First-principles data

crystal  space group  case  theory  result  measured
Ca₃Cd₂Hg  P3̄m1  -  PET-OMAD-S (machine-learned potential)  E_f -0.46 eV atom⁻¹  -
Ta₂Si  I4/mcm  (211) slab  DFT (r2SCAN)  E_surf 2.72 J m⁻²  -
zinc-blende AlP  -  +0.8% biaxial strain in the (110) plane  HSE06@PBE  calculated minimum direct energy gap 3.968 eV  unstrained AlP (zincblende, F-43m): smallest direct gap 3.58 eV (300 K)
Rb2K7(BH4)2  I-4m2  -  DFT-PBEsol  density 1.19 g/cm³; density of states at the Fermi energy 0.29 per eV per atom  -
cubic K₂SiF₆  Fm3̄m  -  vdW-DF-cx  E_f -3.24 eV atom⁻¹  formation enthalpy -2956 kJ/mol (298.15 K, National Bureau of Standards evaluated thermochemical data)
BaZrF₆  Fm3̄m  -  DFT (r2SCAN)  occupied Ba p-band center -7.90 eV  -
Ba₂Pd₄Sb₂Se  P3̄m1  -  DFT (r2SCAN)  calculated bandgap energy 0.00 eV  -
B1 MgSe  -  -  DFT-PBE  calculated bandgap energy 1.77 eV  MgSe (zinc blende, F-43m): band gap 4.05 eV (300 K)